Calculated properties

crystal	symmetry	case	experiment	method	remark	result
HfSnSe4	P-3m1, #164	-1% biaxial strain in the (0001) plane	-	optB88-vdW	without LO-TO splitting	top optical phonon 250 cm-1
Cr7Ge	Pm-3, #200	-1% biaxial strain in the (001) plane	-	PET-OMat-S (machine-learned potential)	-	volume 11.7 Å³/atom
Zn13Al2	R-3m, #166	neutral Al interstitial (Al(i)), 30-atom cell, Al-rich	-	PBEsol	-	defect formation energy 0.55 eV
Mn16SnGe	C2/m, #12	-	-	r2SCAN	-	lattice constant a 8.331 Å; lattice constant b 7.555 Å; lattice constant c 7.073 Å; density 8.812 g/cm³; mean distance to the nearest neighbour 2.327 Å; β of the conventional cell 115.0 °
AgAu2BiO	I4/mmm, #139	-	-	r2SCAN+rVV10	-	energy of formation -0.33 eV/atom
h-BN	P63/mmc, #194	at 300 K	-	r2SCAN+rVV10	-	median free path (heat carriers) 98 nm; median speed (heat carriers) 11 km/s; median lifetime (heat carriers) 7.5 ps
RhCuAuIn	Pmmm, #47	-	-	r2SCAN	-	field gradient Vzz (Rh) -5.39 ×10²¹ V/m²; field gradient's asymmetry (Rh) 0.31; field gradient Vzz (Cu) -3.05 ×10²¹ V/m²; field gradient's asymmetry (Cu) 0.99; quadrupole coupling size (Cu) 16.2 MHz; highest NQR line (Cu) 9.32 MHz
Ti2Ta2Ge3Si5	C2, #5	neutral Si vacancy (V(Si)) (next to 1 Ge, 4 Si, 3 Ta and 2 Ti), 24-atom cell, from the pure elements	-	PBEsol	-	defect formation energy 2.35 eV
MgZnSe2	Pmc21, #26	-	-	r2SCAN	-	net moment 0.00 μB/atom
Nb2Ir2SnGe	Pm, #6	-	-	r2SCAN+SOC	-	valence spin splitting 5 meV; valence spin splitting coefficient α 0.19 eV Å; conduction spin splitting 0.00 meV
F as an interstitial at the interface of TiSi(111) on Si(001)	-	1.12×10¹⁴ per cm²	-	r2SCAN	another sort of site lies lower; a nearly equal site gives another shift; an idealized interface; this method failed its lab check	electron barrier 0.32 eV; hole barrier 0.46 eV
beta-V2N	P-31m, #162	-	-	r2SCAN	-	spread of the superconducting gap over the Fermi surface in r2SCAN, with any correction for spin-orbit coupling 72 %; London penetration depth without defects in r2SCAN, with any correction for spin-orbit coupling 67 nm; coherence length without defects in r2SCAN, with any correction for spin-orbit coupling 252 nm; product of λ and the phonons' mean square energy in r2SCAN, with any correction for spin-orbit coupling 500 meV²; logarithmic mean energy of the phonons that couple in r2SCAN, with any correction for spin-orbit coupling 27.4 meV
In2Al2P3Sb	R3m, #160	-	-	HSE06	without LO-TO splitting	top optical phonon 441 cm-1
YSc2In3N6	P-3m1, #164	-	-	PET-OMat-S (machine-learned potential)	-	lowest optical phonon at the zone centre (negative if imaginary) 66.43 cm⁻¹; mean lattice thermal conductivity at 300 K 5.565 W/(m K); lattice thermal conductivity across the c axis at 300 K 5.777 W/(m K); lattice thermal conductivity along the c axis at 300 K 5.141 W/(m K); mean lattice thermal conductivity at 300 K with a single isotope of each element 5.567 W/(m K)
NASICON-type MnTi4(PO4)6	-	-	-	r2SCAN+U	-	elastic constant (C11) 225 GPa; elastic constant (C12) 88.5 GPa; elastic constant (C13) 76.3 GPa; elastic constant (C33) 142 GPa; elastic constant (C44) 53.6 GPa; elastic constant (C14) -6.7 GPa
AgZnPO4	P21	Zn on Ag's site, site 2a at 0.04 0 -0.0	-	r2SCAN with HSE06 band edges	further charges may be stable	transition level above valence band (+1/-1) 3.68 eV
ScHf	Pmmn	-	-	r2SCAN	-	elastic constant (C11) 145 GPa; elastic constant (C12) 40.4 GPa; elastic constant (C13) 57.9 GPa; elastic constant (C22) 148 GPa; elastic constant (C23) 51.6 GPa; elastic constant (C33) 133 GPa
a-In27.6Zn15.5O56.9	-	-	-	r2SCAN+rVV10	a learned potential made the glass; this method failed its lab check; its conductivities tend to be low	Allen-Feldman thermal conductivity (600 K) 0.919 W/(m K)
AsTe16Se7O56	Cm, #8	-	-	HSE06+D3	-	density 4.95 g/cm³; energy above competing phases 46 meV/atom
beta-CuSCN	P63mc, #186	Cu interstitial (Cu(i))	-	r2SCAN with HSE06 band edges	-	transition level above valence band (+1/-1) 1.25 eV; transition level below conduction band (+1/-1) 1.95 eV; transition level above valence band (-1/-2) 1.73 eV; transition level below conduction band (-1/-2) 1.47 eV; transition level above valence band (-2/-3) 3.01 eV; transition level below conduction band (-2/-3) 0.19 eV
ML PbI2/Os(0001)	-	-	-	r2SCAN+rVV10	the sheet didn't stay whole	unrelaxed work of separation 1.165 J/m²; spacing 2.667 Å; work function of the contact 5.431 eV; change of vacuum level on adding the sheet -1.099 eV
K3OsO4(OH)2	P21/m, #11	-	-	r2SCAN	-	electrons per atom (filled shells, K 3p) 6.0; band centre from the valence band top (filled shells, K 3p) -13.14 eV; electrons per atom (filled shells, Os 5d) 4.8; band centre from the valence band top (filled shells, Os 5d) -6.29 eV; electrons per atom (filled shells, O 2p) 4.9; band centre from the valence band top (filled shells, O 2p) -3.61 eV
Co2Si-type Ni2Ge(001)/hexagonal TaB2(10-12) interface	-	-	-	r2SCAN+rVV10	-	work of separation 4.69 J/m²; shortest distance across 1.99 Å; contact potential 0.587 eV
LaCrO3	Pnma, #62	-	volume 11.71 Å³/atom (298 K, diffraction)	r2SCAN	-	volume 11.7 Å³/atom
Dy2CoGa8	P4/mmm, #123	(100) surface, terminated by Dy2CoGa3 over 5 Ga and, on the other side, terminated by 5 Ga over Dy2CoGa3	-	r2SCAN	-	mean surface energy 1.11 J/m²; mean tensile surface stress averaged over directions 2.0 N/m
SrGaSbO	P63mc, #186	-	-	HSE06	-	calculated band gap 1.68 eV
MgZnS2	Pmc21, #26	F dopant on a S site (F(S)), site 2b at 0.5 0.34 0.87, in the growth that favours it most	-	r2SCAN with HSE06 band edges	further charges may be stable	formation energy with Fermi level in mid gap 0.91 eV
ScRh3B4	P63/m, #176	-	-	r2SCAN	-	states at the Fermi level per eV per atom of its element (Sc 3d) 0.18; states at the Fermi level per eV per atom of its element (Rh 4d) 0.14; states at the Fermi level per eV per atom of its element (B 2p) 0.066
CrSbO4	I41md, #109	-	-	HSE06	-	sizes of the largest moments within atomic spheres (Cr) 2.44 μB
NbFeSi	Pnma, #62	-	-	r2SCAN	metallic, and in good metals electrons carry most of the heat	bulk over shear modulus 1.72; longitudinal sound speed 6.78 km/s; transverse sound speed 3.88 km/s; mean sound speed 4.31 km/s; Debye temperature 534 K; minimum lattice thermal conductivity 1.4 W/(m K)
Fr2KTlBr6	Fm-3m, #225	-	-	r2SCAN+rVV10 shifted to the HSE06 gap	-	direct absorption at 589 nm 0.00 per μm; efficiency of an ideal solar cell 0.5 μm thick by direct absorption 5.2 %
L21 Ni2ZnGe	-	(100) surface, terminated by a half layer of ZnGe over 2 Ni	-	r2SCAN	-	work function 4.36 eV